DFT results

monoclinic SrBi(BF₄)F₆ (P2₁/c) by DFT-r2SCAN -> bulk modulus K 26 GPa
rock salt MgS by DFT-r2SCAN -> bulk modulus K 80 GPa [lab value: bulk modulus 78.9 GPa (powder, high-pressure equation of state)]
cubic intermetallic TiMnIrSn (F4̄3m) by MACE-MPA-0 (machine-learned potential) -> bulk modulus K 142 GPa
cubic La₆Al₂NO (Fm3̄m) by DFT-PBEsol -> bulk modulus K 73 GPa